Q: What does WC give for Sr2RhZnN (P4/mmm, #123)?
A: The lowest q = 0 optical phonon frequency ν_opt (minus sign if imaginary) is 49.82 cm⁻¹.

Task: estimate the r2SCAN+rVV10 result for an YB4(001) (P4/mbm)/Y2Ti2O7(100) (Fd-3m) stack.
Answer: minimum distance across the interface d_min 1.39 Å and interface dipole potential step ΔV 1.47 eV

Q: What does r2SCAN meta-GGA give for BaIrTeO6 (P312, #149)?
A: The modulus of rigidity is 38.1 GPa, the tensile modulus is 101 GPa, the Poisson coefficient is 0.33, the mass density is 6.57 g/cm^3, the hydrostatic bulk modulus is 91.8 GPa and the A_U is 1.1.

Task: estimate the r2SCAN meta-GGA result for a Fe3Ru/Al2O3 stack (remark: a learned potential made the glass).
Answer: work function of the metal surface exposed by separating the interface 4.29 eV and unrelaxed W_ad 1.84 J m⁻²

Q: What does r2SCAN meta-GGA give for CoRu3Ga4 (P4/mmm, #123)?
A: The second-order elastic constant C11 is 298 GPa, the second-order elastic constant C12 is 161 GPa, the second-order elastic constant C13 is 157 GPa, the second-order elastic constant C33 is 320 GPa, the second-order elastic constant C44 is 117 GPa and the second-order elastic constant C66 is 125 GPa.

Q: What does r2SCAN+rVV10 give for C4H2CdN2O2 (C2/c)?
A: The ratio of bulk modulus to shear modulus is 4.36, the longitudinal acoustic velocity is 4.17 km/s, the shear sound velocity is 1.75 km/s, the mean sound speed is 1.98 km/s, the Debye characteristic temperature is 270 K and the κ_L,min is 0.90 W/(m K).

Q: What does r2SCAN with HSE06 band edges give for the Bi self-interstitial (Bi_i) in Bi10Mo3O24 (C2, #5) (remark: further charges may be stable)?
A: The ZPL (h⁺ capture at q = +1) is 2.15 eV, the E_rel (h⁺ capture at q = +1) is 0.66 eV, the average phonon energy for hole capture in charge state +1 is 39 meV, the classical barrier for nonradiative hole capture in charge state +1 is 0.83 eV, the PL peak position for radiative hole capture by the +1 charge state is 1.48 eV and the emission linewidth at 300 K for hole capture by the +1 charge state is 0.48 eV.

Task: estimate the r2SCAN+rVV10 result for Cs2SrYbSb2 (P-4m2, #115).
Answer: energy above hull (E_hull) 18 meV/atom, atomisation energy per atom 2.85 eV atom⁻¹, mass density 4.80 g/cm^3 and ΔE_f with SOC -0.949 eV atom⁻¹

Task: estimate the r2SCAN meta-GGA result for Na2Li2ZrSe4 (C2/m, #12).
Answer: energy separation between the two highest valence bands 0.00 eV

Task: estimate the r2SCAN+rVV10 with HSE06 band edges result for the SrAgP(0001) (P6_3/mmc)/Si(111) (Fd-3m) interface, coincidence cell 2.
Answer: valence band offset E_v(SrAgP) − E_v(Si) 0.308 eV and conduction band offset E_c(SrAgP) − E_c(Si) 0.135 eV

Task: estimate the r2SCAN+rVV10 result for the (101) facet of Ba5Bi3O (I4/mcm, #140) (top layer a half layer of Ba, then Bi, pattern: 1 of 2 that end so).
Answer: shift of the outer Ba atoms toward the vacuum, relative to the slab midplane -0.35 Å

Q: What does r2SCAN+rVV10 give for KTlZnI4 (P2_1/m, #11)?
A: The average K Bader charge is 0.84 e, the average Tl Bader charge is 0.65 e, the average Zn Bader charge is 0.79 e and the average I Bader charge is -0.57 e.

Q: What does r2SCAN+rVV10 give for SbAsTe3 (C2/m, #12) (remark: without LO-TO splitting)?
A: The maximum zone-center phonon frequency (no LO-TO splitting) is 193 cm⁻¹.

Q: What does r2SCAN meta-GGA give for a Eu-on-Hf substitution (Eu_Hf) in HfO2 glass (mean over sites) (remark: the same calculation in HSE06 failed its lab check; a learned potential made the glass)?
A: The acceptor ionization energy (0/-1) is 0.35 eV and the charge-state transition level (-1/-2) referenced to the VBM is 3.12 eV.

Q: What does r2SCAN meta-GGA give for Th2CuAuAl6 (P4mm)?
A: The 6d-projected electron count per Th site in the occupied bands is 3.0, the occupied Th 6d band centre relative to E_F is -2.73 eV, the 5f-projected electron count per Th site in the occupied bands is 0.5, the occupied Th 5f band centre relative to E_F is -1.82 eV, the 3d-projected electron count per Cu site in the occupied bands is 9.7 and the occupied Cu 3d band centre relative to E_F is -4.13 eV.

Task: estimate the r2SCAN meta-GGA result for Y2Pd2In (P4/mbm, #127).
Answer: formation energy -0.9 eV atom⁻¹

Q: What does r2SCAN meta-GGA give for Ca4As2S (I-42d, #122)?
A: The ordinary refractive index is 2.674 and the n_c is 2.705.

Task: estimate the HSE06 hybrid DFT result for Ba3Sc2MoO9 (P-3m1, #164).
Answer: calculated smallest direct gap 3.26 eV

Task: estimate the r2SCAN meta-GGA result for Hf2FeIr3 (Cmmm, #65) (+0.75% uniaxial strain along [001]).
Answer: N(E) within ~0.2 eV of E_F 0.524 states/eV per atom, spin polarization near the Fermi level -30.23 % and largest atomic spin magnetic moment 2.652 Bohr magnetons

Task: estimate the r2SCAN meta-GGA result for Sc4Ir2In5 (P2/m, #10).
Answer: average Bader volume of Sc 11.6 Å³, average Bader volume of Ir 25.0 Å³ and average Bader volume of In 27.2 Å³

Q: What does r2SCAN meta-GGA give for BaNiO3-type BaTiSe3 (+1% uniaxial strain along [0001])?
A: The calculated band gap is 0.0 eV.
Measurements on unstrained BaTiSe3 (P63/mmc) find a band gap of 0.2 eV (polarised FTIR transmission).

Task: estimate the r2SCAN+rVV10 result for Ge5As2Te8 (C2, #5).
Answer: formation energy 0.0 eV atom⁻¹

Task: estimate the HSE06 hybrid DFT result for AlReO4 (I4_1md, #109).
Answer: calculated band gap 0.1 eV

Task: estimate the r2SCAN meta-GGA result for the (0001) surface of MgTi4O3 (R-3m).
Answer: surface energy γ 1.9 J m⁻²

Q: What does r2SCAN+rVV10 shifted to the HSE06 gap give for C18H18N2O6 (P-1)?
A: The principal refractive index at 589 nm (27° from a) is 1.53, the n(589 nm) at 38° from the b axis is 1.83 and the n (λ = 589 nm, E at 43° to c) is 1.89.

Task: estimate the r2SCAN meta-GGA result for Rb (I4/mmm, #139).
Answer: bulk elastic modulus 3 GPa
Measurements on Rb (phase not stated) find a bulk modulus of 2.7 GPa (single crystal, 170 K, derived from single-crystal elastic constants).

Q: What does r2SCAN+SOC give for a Pd-on-Pt substitution (Pd_Pt) (next to 6 Bi) in Pt2Bi3Te (P-3, #147) (1 in 12) (remark: doubtful)?
A: The N(E) within ~0.4 eV of E_F is 0.465 states/eV per atom.

Q: What does r2SCAN meta-GGA give for SrIn5Ga2 (Immm, #71)?
A: The real part of the dielectric function at 633 nm is -19 and the imaginary part of the relative permittivity at 633 nm is 35.

Q: What does r2SCAN meta-GGA give for HfMoNiSi2 (I-4m2, #119)?
A: The lowest q = 0 optical phonon frequency ν_opt (minus sign if imaginary) is 73.38 cm⁻¹.

Q: What does PET-OMAD-S (machine-learned potential) give for Ba2Nb2O7 (C2/m)?
A: The lowest q = 0 optical phonon frequency ν_opt (minus sign if imaginary) is 58.94 cm⁻¹.

Q: What does r2SCAN meta-GGA give for dry ice (CO2)?
A: The formation energy is -1.4 eV atom⁻¹.

Task: estimate the r2SCAN+rVV10 result for Rb2RuCl5F (I4mm, #107).
Answer: electron effective mass m_n* (density of states) 19 m_e, effective density of states for electrons at T = 300 K 2.1e+21 per cm³, energy of the next same-spin conduction band above the lowest conduction band 0.00 eV, valence-band hole effective mass 2.9 m_e, m_h* (DOS) 4.1 m_e and effective density of states in the valence band at 300 K 2e+20 per cm³